According to GGA-PBEsol, WCo3Al2 in P4/mmm, #123 (remark: without LO-TO splitting) has a maximum zone-center phonon frequency (no LO-TO splitting) of 392 1/cm. At the r²SCAN with spin–orbit coupling level, lithium yttrium polyphosphate (LiYP4O12) in C2/c, #15 shows an energy separation of the spin-split valence bands of 0.00 meV, a spin-splitting coefficient α_VB of 0.00 eV Å, a conduction band spin-splitting energy of 0.00 meV and a conduction-band spin-splitting constant α of 0.00 eV Å. According to r²SCAN, Sc6SbAs2Se3 in C2/m, #12 has an elastic constant C44 of 77.3 GPa, an elastic constant C55 of 46.5 GPa, an elastic constant C66 of 44.3 GPa, an elastic constant C15 of 14.0 GPa, an elastic constant C25 of -7.0 GPa and an elastic constant C35 of -5.3 GPa. According to r²SCAN+D4, antimony sulfobromide (SbSBr) in Pnma, #62 has a cell volume per atom of 27.2 A^3/atom. In the lab, SbSBr (Pnma) shows a volume of 26.18 Å³/atom (diffraction). At the r²SCAN+rVV10 level, SrCa2PbS4 in Imma, #74 shows a mean Sr Bader volume of 18.4 Å³, a mean Ca Bader volume of 13.5 Å³, a mean Pb Bader volume of 24.3 Å³ and a mean S Bader volume of 32.3 Å³. According to r²SCAN+rVV10 and r²SCAN, germanium(IV) sulfate (Ge(SO4)2) in C2/c, #15 has a frequency of the strongest IR mode of 949 1/cm, an intensity of the strongest infrared line of 1184 km/mol, a sum of IR intensities of 5846 km/mol and a highest polar LO phonon frequency of 1424 1/cm. At the r²SCAN level, La2NiPt3Ge4 in P-4m2, #115 shows a R at λ = 450 nm of 44 %, a R at λ = 550 nm of 43 %, a R at λ = 633 nm of 50 % and a R at λ = 650 nm of 52 %. According to RPA@r²SCAN, SiO2 in I41/amd has a relative total energy (Pa-3 phase taken as zero) of -307.1 meV/atom. At the HSE06 with spin–orbit coupling level, n-type conduction in dicesium disulfide (Cs2S2) in Immm, #71 shows a Seebeck coefficient S at T = 300 K and doping concentration 1e+18 cm⁻³ of -495 μV/K, a Seebeck coefficient S at T = 300 K and doping concentration 1e+19 cm⁻³ of -299 μV/K, a Seebeck coefficient S at T = 300 K and doping concentration 1e+20 cm⁻³ of -125 μV/K and a Seebeck coefficient S at T = 300 K and doping concentration 1e+21 cm⁻³ of -32 μV/K. According to r²SCAN+U, Cr2F5 in C2/c has a formation enthalpy of -2.89 eV/atom. According to r²SCAN with spin–orbit coupling, SrYAgSeS2 in Cmcm, #63 has an intrinsic S at T = 900 K (DOS scattering model) of -532 μV/K. At the r²SCAN+rVV10 with HSE06 band edges level, tetragonal InGaSb2 (100) [zincblende (110)] with an orthorhombic Cr3C2 (001) overlayer, lattice match 2 (remark: this method failed a lab check: a barrier's change between two metals on one substrate) shows a Φ_Bn of -0.187 eV and a Φ_Bp of 0.300 eV. According to HSE, C15H10ClNO in P-1, #2 has a calculated band gap E_g of 4.01 eV. At the GGA-PBEsol level, CoAu2Ni2 in I4mm, #107 (constrained to the CoPd2Ni2 lattice) shows an average nearest-neighbor distance ⟨d_NN⟩ of 2.505 Å and a ⟨d⟩ from the Au site to its 12 NNs of 2.624 Å. According to HSE06+BSE, PbNb2O2F8 in P-1, #2 has a binding energy E_b of the lowest-energy direct exciton of 2.753 eV, a lowest optically allowed excitonic transition energy of 4.006 eV and a refractive index n at 589 nm with electron-hole interaction of 1.746. At the r²SCAN level, Tb3CuSnS7 in P63 shows an average second-order on-site IFC of Tb atoms of 113 N/m, an average second-order on-site IFC of Cu atoms of 107 N/m, an average second-order on-site IFC of Sn atoms of 243 N/m and an average second-order on-site IFC of S atoms of 126 N/m. At the r²SCAN+rVV10 level, GaSb4Te7 in P-3m1 shows a Te 5s orbital occupancy per atom of 1.8, a Te 5s-band center vs. E_F (occupied states) of -11.29 eV, a Te 5p orbital occupancy per atom of 4.2 and a Te 5p-band center vs. E_F (occupied states) of -2.83 eV. According to r²SCAN+rVV10, P63/mcm Ti5Si3(10-10) on P-4m2 InGaAs2(100) [zincblende (110)] (remark: this method failed a lab check: work of separation) has an interface separation energy of 2.61 J/m2. At the HSE level, the (Zr_{Y}–Ge_{Y}) defect complex in cubic yttrium oxide in Ia-3, #206 (remark: some electrons of Ge_Y(-2) may be the host's own) shows a pair binding energy (energy released on pairing) for Ge_{Y}′′ + Zr_{Y}^× -> (Ge_{Y}-Zr_{Y})′′ of 0.98 eV. According to r²SCAN, Na2RhF5 in Cmcm has a Rh 4d orbital occupancy per atom of 7.0, a centroid of the occupied Rh 4d PDOS (E_VBM = 0) of -1.91 eV, a F 2p orbital occupancy per atom of 5.7 and a centroid of the occupied F 2p PDOS (E_VBM = 0) of -4.16 eV. At the r²SCAN+U+rVV10 level, Sr3Fe2O5Br2 in I4/mmm, #139 shows a net spin moment of 0.00 μB/atom. At the GGA-PBEsol level, VWCN in Pm, #6 shows an incompressibility of 371 GPa. According to PET-OMat-S (machine-learned potential), Ca2RhZnO6 in C2/m, #12 has an isotropic shear modulus μ (Hill approximation) of 38.86 GPa, an aggregate Young's modulus Y (VRH) of 105.8 GPa, a ν_H of 0.361, a v_L (polycrystal) of 6.107 km/s, a v_t (polycrystal) of 2.847 km/s and a Debye temperature from elastic wave velocities of 417.7 K. According to r²SCAN+rVV10, Y3GaTe2 in C2/m, #12 has a shear modulus G of 36 GPa and a Young's modulus of 90 GPa. At the HSE level, Cd2HgZnTe4 in P1, #1 shows a lattice parameter a of 4.561 Å, a unit cell dimension b of 7.905 Å, a lattice constant c of 7.917 Å, a ρ of 6.175 g/cm³, an average nearest-neighbor distance ⟨d_NN⟩ of 2.752 Å and a mean nearest-neighbour (NN) distance of zinc for a coordination number of 4 of 2.694 Å. According to r²SCAN, BaLaPd2P2 in P-3m1, #164 ((0001) biaxial strain, ε = -3.6%) has a lattice parameter a of 4.090 Å, a lattice constant c of 8.995 Å, a ρ of 7.021 g/cm³, an average nearest-neighbor distance ⟨d_NN⟩ of 2.652 Å, a minimum first-shell coordination distance d_min of Ba of 3.340 Å and a first-shell Ba bond distance (max.) of 3.408 Å. According to r²SCAN+rVV10, amorphous N53Si42O5 at 2.909 g/cm³ (remark: a learned potential made the glass; this method failed its lab check; its conductivities tend to be low) has a κ_AF at 100 K of 0.493 W m-1 K-1, a κ_AF at 150 K of 0.810 W m-1 K-1, a κ_AF at 200 K of 1.06 W m-1 K-1, a κ_AF at 250 K of 1.24 W m-1 K-1, a κ_AF at 400 K of 1.56 W m-1 K-1 and a κ_AF at 500 K of 1.67 W m-1 K-1. At the GGA-PBEsol level, InGa2Sc3N6 in Amm2, #38 ((001) biaxial strain, ε = +2%) (remark: doubtful: the gap is so narrow that the bands may be inverted) shows an average electron effective mass of 0.08 mₑ. At the r²SCAN+U and HSE06 level, CuNiF4 in P2_1/c, #14 shows a frequency of the strongest IR mode of 372 1/cm, an intensity of the strongest infrared line of 261 km/mol, a sum of IR intensities of 1292 km/mol and a highest polar LO phonon frequency of 607 1/cm. At the r²SCAN level, Ag2MnGeS4 in I-42m, #121 shows a cell volume per atom of 22.1 A^3/atom. According to PBE0, the (v_{Mg}–N_{O}) defect complex in magnesium oxide (MgO) in Fm-3m, #225 (remark: N_O–v_Mg(+5) may not be converged; N_O–v_Mg can rearrange into a lower defect; N_O(+4) may not be converged) has a pair binding energy (energy released on pairing) for N_{O}^•••• + v_{Mg}^• -> (N_{O}-v_{Mg})^••••• of 5.39 eV. According to r²SCAN+rVV10, the (0001) facet of Zn2GaCr3Te8 in R-3m, #166 (half a layer of Ga termination above Zn) has a surface formation energy of 0.51 J/m2.